Computed values

The C_B-S_N associate in c-BN was studied in DFT-HSE06 (remark: C_B–S_N can rearrange into a lower defect; shallow levels aren't counted), where its most positive stable net charge equals 2 e. Within r2SCAN with HSE06 band edges, NiAl on InP(110) (remark: this method failed a lab check: a barrier's change between two contacts on one III–V crystal; this method failed a lab check: a barrier's change between two nitrides or other such compounds on Si or Ge) is found to have an n-type Schottky barrier height of 0.20 eV and a p-type Schottky barrier height of 1.14 eV. Within DFT-r2SCAN, a (101) slab of orthorhombic Ba2Pt2Ag intermetallic (space group Immm) (Ba termination above 2 Pt) is found to have a work function of 1.85 eV. Ag3PdF6 (space group Fmmm) was studied in DFT-r2SCAN, where its paramagnetic Curie temperature θp equals -10 K. orthorhombic K3OCl (space group Pnma) was studied in r2SCAN+rVV10, where its elastic modulus c11 equals 37.0 GPa, its elastic modulus c12 equals 15.6 GPa, its elastic modulus c13 equals 20.6 GPa, its elastic modulus c22 equals 42.1 GPa, its elastic modulus c23 equals 20.0 GPa and its elastic modulus c33 equals 31.0 GPa. Within PET-OMat-S (machine-learned potential), trigonal Au4In3Sn3 intermetallic (space group P3m1) is found to have a minimum optical phonon frequency ω_min at the Γ point (imaginary modes negative) of 28.71 cm-1. A (10-2) slab of monoclinic yttrium scandium telluride YScTe3 (space group P2_1/m) (Te termination above YTe, Sc and Te, from the bulk band edges) was studied in DFT-HSE06, where its surface IP equals 6.02 eV. Within r2SCAN+U+rVV10, rhombohedral potassium sodium vanadium bromide K3NaVBr6 (space group R-3m) is found to have a V–Br nearest-neighbor distance of 2.67 angstrom, a Na–Br nearest-neighbor distance of 2.93 angstrom and a K–Br nearest-neighbor distance of 3.22 angstrom. A (211) slab of tetragonal La5Sn3 intermetallic (space group I4/mcm) (La termination above La and La) was studied in DFT-r2SCAN, where its outward shift δz of outer La atoms with respect to mid-slab equals -0.44 angstrom. Within DFT-PBEsol, Cr8Ru (space group I4/mmm) (+3% biaxial strain in the (001) plane, other dimensions held) is found to have a DOS within ~0.2 eV of EF of 1.069 states/eV per atom, an E(ε) − E(0) of 40.03 meV atom⁻¹ and a mean in-plane stress σ∥ (positive = tensile) of 17.64 GPa. pyrochlore La2Hf2O7 (space group Fd-3m) was studied in DFT-r2SCAN, where its bulk modulus K equals 175 GPa. LaAgAl6 (space group P4/mmm) was studied in DFT-r2SCAN, where its bulk modulus K equals 78 GPa. cubic barium manganese titanium oxide Ba2MnTiO6 (space group Fm-3m) was studied in r2SCAN+U, where its mean-field critical temperature equals 21 K, its paramagnetic Curie temperature θp equals -100 K, its bandwidth of the spin-wave dispersion equals 10 meV, its highest magnon speed equals 7.2 km/s and its slowest magnon speed equals 0.79 km/s. Within DFT-r2SCAN, orthorhombic W3Mo intermetallic (space group Immm) is found to have a bulk modulus K of 309 GPa. Within r2SCAN with HSE06 band edges, the V_Sn defect in NASICON-type RbSn2(PO4)3 (6c (0, 0, 0.34)) is found to have an unpaired electron count at charge -3 of 1 and an unpaired electron count at charge -4 of 0.00. Within r2SCAN+rVV10, tetragonal copper nickel telluride CuNiTe2 (space group P-4m2) is found to have an E_exfol of 30.3 meV/Å^2, an energy of exfoliation of 108 meV atom⁻¹, a single-layer electronic density of states at the Fermi energy of 0.78 per eV per atom, a single-layer work function Φ of 4.92 eV and a layer thickness between outermost atomic planes of 3.57 angstrom. Within HSE06 with spin-orbit coupling, trigonal GaGeSe (space group P-3m1) is found to have a calculated band gap of 0.66 eV. tetragonal La2RuPt3Al4 intermetallic (space group P-4m2) was studied in DFT-r2SCAN, where its product of resistivity and electron mean free path along the least favourable axis equals 25.9 ×10⁻¹⁶ Ω m². La2IrZnC (space group P4/mmm) was studied in DFT-r2SCAN, where its ⟨q_Bader⟩(La) equals 1.48 e, its ⟨q_Bader⟩(Ir) equals -0.79 e, its ⟨q_Bader⟩(Zn) equals -0.89 e and its ⟨q_Bader⟩(C) equals -1.29 e. Within DFT-r2SCAN, Rh on CdTe (110) is found to have an interfacial energy of 0.92 J/m^2. Within r2SCAN, with independent particles, orthorhombic hafnium gallium nitride Hf4GaN2 (space group Cmcm) (gap: HSE06, wavelength: 365, period: 40, width: 12, height: 150) is found to have an index of refraction of the film at 365 nm of 2.51 and a thin-film extinction coefficient (k) at λ = 365 nm of 2.39. tetragonal MnGa2 intermetallic (space group P4/mmm) was studied in DFT-r2SCAN, where its DOS within ~0.2 eV of EF equals 0.392 states/eV per atom, its mean Fermi velocity ⟨vF⟩ equals 6.299 10⁵ m/s, its spin polarisation of the electronic states near the Fermi level equals -8.84 % and its highest spin moment of any atom equals 2.479 μ_B. rhombohedral francium sodium gallium fluoride Fr2NaGa3F12 (space group R-3m) was studied in DFT-r2SCAN, where its me* equals 0.49 m₀. Mobile holes (h⁺) in monoclinic Sr3Ge2N2 (space group P2_1/m) was studied in r2SCAN + SOC (remark: The undoped crystal's own electrons and holes change the coefficient by 10 μV/K or more up to 10²¹ per cm³ at 300 K, up to 10²¹ at 600 K and up to 10²¹ at 900 K, and the second set's often at heavier doping and lower temperature too. Those values, of which some even have their sign reversed, hang on the overlap, and on giving electrons and holes the same relaxation time. r2SCAN can close a real gap. HSE06 gives these bands no gap), where its absolute Seebeck coefficient S(T = 600 K) at doping level N = 1e+18 cm⁻³ equals -7 uV/K, its absolute Seebeck coefficient S(T = 600 K) at doping level N = 1e+19 cm⁻³ equals -7 uV/K, its absolute Seebeck coefficient S(T = 600 K) at doping level N = 1e+20 cm⁻³ equals -7 uV/K and its absolute Seebeck coefficient S(T = 600 K) at doping level N = 1e+21 cm⁻³ equals -12 uV/K. Within DFT-r2SCAN, B2 YMg (remark: metallic, and in good metals electrons carry most of the heat) is found to have an electronic thermal conductivity LσT at 300 K (Wiedemann–Franz) of 24 W/(m·K), a bulk-to-shear modulus ratio of 1.73, a vl of 4.81 km/s, a vt of 2.75 km/s, a mean acoustic wave velocity of 3.05 km/s, a Debye temp. of 300 K and a κ_min of 0.63 W/(m·K). Within DFT-HSE06, orthorhombic CaZrO3 is found to have a mean atomic volume of 12.8 Å³ per atom. As measured, it has a volume of 12.87 Å³/atom (diffraction). Within r2SCAN+rVV10, AgAlTeSe (space group Cc) is found to have a principal EFG component Vzz at the Ag site of 3.58 ×10²¹ V/m², an EFG asymmetry parameter η at the Ag site of 0.14, a principal EFG component Vzz at the Al site of -0.26 ×10²¹ V/m², an EFG asymmetry parameter η at the Al site of 0.38, an Al quadrupolar coupling magnitude of 0.913 MHz and a highest Al NQR frequency of 0.267 MHz. Within r2SCAN + SOC, Ti4MnCo (space group P4/mmm) is found to have a spin part of the magnetisation of 0.50 T. Within DFT-PBEsol, AlCo3Ge2 (space group P6/mmm) is found to have a minimum optical phonon frequency ω_min at the Γ point (imaginary modes negative) of 136.1 cm-1. A (101) slab of tetragonal Ta6MoIr intermetallic (space group I4/mmm) (a half layer of Ta termination above Ta, Ta and Mo) was studied in DFT-r2SCAN, where its work function equals 3.94 eV. Within PET-OMat-S (machine-learned potential), KNaCuAs (space group Ama2) is found to have a mean atomic volume of 25.1 Å³ per atom. WPd4 (space group I4/m) was studied in phonons alone in r2SCAN, at 300 K, where its electron MFP at 300 K from r²SCAN equals 5.5 nm.